{"compound": "RbZn₄P₂As", "space_group": "P4/mmm", "method": "HSE06", "computed smallest direct gap [eV]": 0.961}
{"compound": "H₄NF", "space_group": "P-43m", "system": "shear strain of +4.5% between the [110] and [001] directions", "method": "HSE06", "computed smallest direct gap [eV]": 8.555, "energy relative to the unstrained cell [meV/atom]": 0.487, "shear stress [GPa]": 0.598}
{"compound": "SiO₂", "space_group": "C2", "system": "(010) in-plane biaxial strain of -2.4%", "method": "HISS", "computed smallest direct gap [eV]": 8.570, "experimental value": "unstrained SiO2 (P42/mnm): optical gap 8.75 eV (single crystal, 290 K, optical absorption threshold)"}
{"compound": "stillwellite-type CaBPO₅", "method": "TASK", "computed smallest direct gap [eV]": 8.015}
{"compound": "Al3B2As5", "space_group": "Imm2", "method": "HSEsol", "computed smallest direct gap [eV]": 1.403, "hole mass (harmonic mean over directions) [m_e]": 0.238}
{"compound": "Al₃PAsSb", "space_group": "P3m1", "method": "LDA", "computed smallest direct gap [eV]": 0.444}
{"compound": "Ga₂Al₃AsSb₄", "space_group": "Cm", "method": "HLE17", "computed smallest direct gap [eV]": 0.655}
{"compound": "GeH₂Cl₂", "space_group": "C2/m", "method": "r²SCANh+SOC", "computed smallest direct gap [eV]": 3.969}
{"compound": "wurtzite MgSe", "space_group": "P63mc", "method": "GW (G0W0@r²SCAN)", "computed smallest direct gap [eV]": 4.488, "experimental value": "MgSe (zincblende, F-43m): band gap 4.0 eV"}
{"compound": "Zn₂TiO₄", "space_group": "Fd-3m", "system": "constrained to the Zn₂HfO₄ lattice", "method": "RS-DDH", "computed smallest direct gap [eV]": 5.271, "experimental value": "unstrained Zn2TiO4 (cubic inverse spinel, Fd-3m): optical gap 3.44 eV (direct Tauc plot, phase assigned within multiphase powder, diffuse reflectance Tauc plot)"}
{"compound": "BeZnSe2", "space_group": "P-4m2", "system": "+2% uniaxial strain along [001]", "method": "B1WC", "computed smallest direct gap [eV]": 3.277}
{"compound": "La₂OS₂", "space_group": "P4/nmm", "method": "HSE06+D3(BJ)", "computed smallest direct gap [eV]": 0.670, "hole mass (harmonic mean over directions) [m_e]": 1.084}
{"compound": "beta-Mg₂SiO₄", "system": "at a pressure of 10 GPa", "method": "r²SCANh", "computed smallest direct gap [eV]": 6.859, "median energy of the optical transitions [eV]": 15.04, "experimental value": "Mg2SiO4 (forsterite, Pnma) at ambient pressure: band gap 8.7 eV (300 K, normal-incidence specular reflectance)"}
{"compound": "ScTaN₂O", "space_group": "Ima2", "method": "optB86b-vdW", "computed smallest direct gap [eV]": 1.298}
{"compound": "MgAl₂SeSTe₂", "space_group": "P1", "method": "RS-DDH", "computed smallest direct gap [eV]": 3.047}
{"compound": "Ga3AlN4", "space_group": "I-42m", "system": "-1.5% uniaxial strain along [001]", "method": "HSE06", "computed smallest direct gap [eV]": 3.638, "experimental value": "Ga3AlN4 (alloy, P63mc): band gap 3.95 eV (film, 106 nm, 300 K, spectroscopic ellipsometry)"}
{"compound": "Sc₄OsCl₄ (110) surface", "space_group": "C2/c", "system": "15.9 Å thick layer", "method": "HSE06", "computed smallest direct gap [eV]": 1.464}
{"compound": "CaBF₅", "space_group": "Pmn2₁", "method": "HSE12", "computed smallest direct gap [eV]": 10.76, "median energy of the optical transitions [eV]": 20.36}
{"compound": "MgB₂GeN₄", "space_group": "I-42m", "method": "DD-r²SCANH", "computed smallest direct gap [eV]": 5.115}
{"compound": "InSbS4", "space_group": "P2/m", "system": "-1% uniaxial strain along [010]", "method": "r²SCAN0", "computed smallest direct gap [eV]": 2.477}
{"compound": "CsInS₂", "space_group": "R-3m", "system": "constrained to the CsScS₂ lattice", "method": "HSE06", "computed smallest direct gap [eV]": 3.291, "hole mass (harmonic mean over directions) [m_e]": 0.655}
{"compound": "CsLiHgS₂", "space_group": "I-4m2", "method": "HSE06", "computed smallest direct gap [eV]": 2.258}
{"compound": "MgAg₂SnS₄", "space_group": "I-4", "method": "HSE06", "computed smallest direct gap [eV]": 1.965}
{"compound": "Bi4Ge3O12", "space_group": "I4/mmm", "system": "+3% uniaxial strain along [110]", "method": "HSE06+D3(BJ)", "computed smallest direct gap [eV]": 3.113, "median energy of the optical transitions [eV]": 7.886, "experimental value": "unstrained Bi4Ge3O12 (eulytite, I-43d): band gap 4.1 eV (298 K, approximate)"}
{"compound": "Rb₂TlPO₄", "space_group": "Imm2", "system": "constrained to the K₂TlPO₄ lattice", "method": "DD-r²SCANH", "computed smallest direct gap [eV]": 6.863}
{"compound": "Ba₂PdH₄", "space_group": "I4/mmm", "system": "constrained to the Ca₂PdH₄ lattice", "method": "HSE06", "computed smallest direct gap [eV]": 2.363}
{"compound": "SnSi₃", "space_group": "P-4m2", "system": "at a pressure of 0.5 GPa", "method": "PBEsol", "remark": "doubtful: the gap is so narrow that the bands may be crossed or inverted", "computed smallest direct gap [eV]": 0.393}
{"compound": "C₂₀H₂₀S₂", "space_group": "P-1", "system": "at a pressure of 2 GPa", "method": "rVV10", "computed smallest direct gap [eV]": 2.399}
{"compound": "C₆H₉N₃S₂", "space_group": "P2₁", "system": "(001) in-plane biaxial strain of -1.2%", "method": "HSE06+D3(BJ)", "computed smallest direct gap [eV]": 2.850, "hole mass (harmonic mean over directions) [m_e]": 2.857}
{"compound": "Ge3Se2Te", "space_group": "P21/m", "system": "(010) surface, 10.1 Å film", "method": "HISS", "computed smallest direct gap [eV]": 1.063}
{"compound": "KNa2AsO4", "space_group": "I-42m", "method": "DD-RSH-CAM", "computed smallest direct gap [eV]": 8.495}
{"compound": "RbMgAuS₂", "space_group": "Cmme", "method": "RS-DDH", "computed smallest direct gap [eV]": 3.804}